CdI2-type titanium ditelluride by r²SCAN+rVV10 => exfoliation energy 22.48 meV/Å²
La3Pd4Zn7 (C2/m) by r2SCAN => volume 19 Å³ per atom
CoGa3 (Cmcm) by r2SCAN => shear modulus 54.6 GPa, Young's modulus 141 GPa, Poisson ratio 0.29, density 7.81 g/cm³, hydrostatic bulk modulus 108 GPa, universal anisotropy index 1.7
TaNb₃C₄ (No. 65) by r2SCAN => states at the Fermi level per eV per atom of its element (Ta 5d) 0.35, states at the Fermi level per eV per atom of its element (Nb 4d) 0.53, states at the Fermi level per eV per atom of its element (C 2p) 0.15
C₁₂H₁₁NO₆ (No. 2) by r²SCAN+rVV10 shifted to the HSE06 gap => computed onset above band gap 0.00 eV, onset of direct absorption at 10 per μm 3.17 eV, direct absorption at 589 nm 0.00 per μm, efficiency of an ideal solar cell 0.5 μm thick by direct absorption 3.1 %
SrOBr (C2/m) by MACE-MPA-0+D3(BJ) (machine-learned potential) => volume 25 Å³ per atom
La3AsO6 (Cmc21) by r2SCAN => distance to the next valence band 0.00 eV
KAl₃(SO₄)₂(OH)₆ (No. 166) by HSE06 => volume 10 Å³ per atom [expt.: volume 9.32 Å³/atom (diffraction)]
Sc₃Co (No. 194), same cell size and shape as Sc₃Sn by PBEsol (remark: doubtful: the cells may be in different spin or electronic states, so their differences needn't come from the stated change) => lowest optical phonon at the zone centre (negative if imaginary) -129.6 cm⁻¹
lead selenide (No. 186) by r²SCAN+rVV10 => distance to the next valence band 1.43 eV
Ni₅Si (No. 189) by r2SCAN => shear modulus 78.5 GPa, Young's modulus 212 GPa, Poisson ratio 0.35, density 8.55 g/cm³, hydrostatic bulk modulus 233 GPa, universal anisotropy index 0.49
BaInGa2Sn (Imm2) by r2SCAN (remark: metallic, and in good metals electrons carry most of the heat) => bulk over shear modulus 2.50, longitudinal sound speed 3.33 km/s, transverse sound speed 1.70 km/s, mean sound speed 1.90 km/s, Debye temperature 189 K, minimum lattice thermal conductivity 0.42 W/(m K)
Sb₂OSe₂ (No. 12) by r²SCAN+rVV10 => formation energy -0.7 eV per atom
Na₂Si₃O₇·H₂O (No. 14), XPS O 1s signal, reference: IrO2, in space group 136 by r2SCAN => binding energy from the valence band top 529.75 eV, binding energy shift -0.25 eV, initial state part of the shift -3.62 eV, screening part of the shift 3.37 eV
Bi₄MgO₉ (No. 13) by r2SCAN (remark: without LO-TO splitting) => highest zone-center phonon frequency 671 cm⁻¹
CuAg6Sb2 (P-62m) by r2SCAN => density 8.949 g/cm³, mean distance to the nearest neighbour 2.686 Å, lattice constant a 7.171 Å, lattice constant c 3.976 Å, mean distance from the Ag site to its first shell of neighbours 2.999 Å
PZT 50/50 (No. 107) by r2SCAN => electron density of states mass 2.3 m_e, effective density of conduction states at 300 K 8.5e+19 per cm³, distance to the next conduction band 0.17 eV, hole mass 0.58 m_e, hole density of states mass 1.0 m_e, effective density of valence states at 300 K 2.5e+19 per cm³
quartz-type boron phosphate by r2SCAN (remark: signs depend on the cell's orientation) => piezoelectric strain coefficient (d11) 1.0 pC/N, piezoelectric strain coefficient (d14) 0.1 pC/N
silver sulfate (No. 121) by r2SCAN => distance to the next valence band 1.19 eV
NaLiCu2F8 (I422) by r2SCAN => distance to the next valence band 0.02 eV
In4Al3P5As2 (R3m), at 4 GPa by r2SCAN => computed band gap 1.3 eV
RbCuGa₂Br₈ (No. 147) by HSE06 => computed least direct gap 3.16 eV, computed band gap with spin-orbit coupling 3.10 eV
CuAlCOCl₄ (No. 2), uniaxial strain ε = -0.5% along [100] by PET-OMat-S+D3(BJ) (machine-learned potential) (remark: without LO-TO splitting) => highest zone-center phonon frequency 2123 cm⁻¹
Ti₂Rh₂Zn₃ (No. 12) by r2SCAN => elastic constant (C44) 40.7 GPa, elastic constant (C55) 41.5 GPa, elastic constant (C66) 53.2 GPa, elastic constant (C15) 18.3 GPa, elastic constant (C25) 25.8 GPa, elastic constant (C35) 23.2 GPa
ScBr₄ (No. 12) by r²SCAN+rVV10 shifted to the HSE06 gap => onset of direct absorption at 1 per μm 3.12 eV, computed onset above band gap 0.03 eV, onset of direct absorption at 10 per μm 4.64 eV, direct absorption at 589 nm 0.00 per μm, efficiency of an ideal solar cell 0.5 μm thick by direct absorption 2.0 %
BaMgCu₂V₂O₈ (No. 147) by r2SCAN (remark: doubtful) => mean electron effective mass 6.63 electron masses
Sr₂AgSb (No. 38), antimony-121 Mössbauer spectra by r²SCAN+rVV10 => isomer shift against InSb (Sb) 1.24 mm/s, quadrupole coupling (Sb) 5.27 mm/s, field gradient Vzz (Sb) -12.0 ×10²¹ V/m², field gradient's asymmetry (Sb) 0.13
ZrNbWPd (No. 71), uniaxial strain ε = +1% along [010] by OFR2 => density of states within about 0.2 eV of the Fermi level 0.827 states/eV per atom
Ba₃AlSb₃ (No. 64), 300 K by r²SCAN+rVV10 => frequency below which heat is carried in 100 nm grains (50%) 34 cm-1, frequency below which heat is carried in 100 nm grains (90%) 77 cm-1
BaNb₈O₁₄ (No. 55), 300 K by r2SCAN => cubic forces at classical thermal displacements percent of harmonic 14, four phonon percent of heat carrying phonons scattering 3, tunnelling percent of conductivity 7
Au₂Bi₃ (No. 11) by r²SCAN+rVV10 => permittivity at 633 nm (ε1) -16, permittivity at 633 nm (ε2) 20
Yb₂O₂(CN₂) (No. 164), 600 K by r2SCAN => frequency below which heat is carried in 100 nm grains (50%) 83 cm-1, frequency below which heat is carried in 100 nm grains (90%) 177 cm-1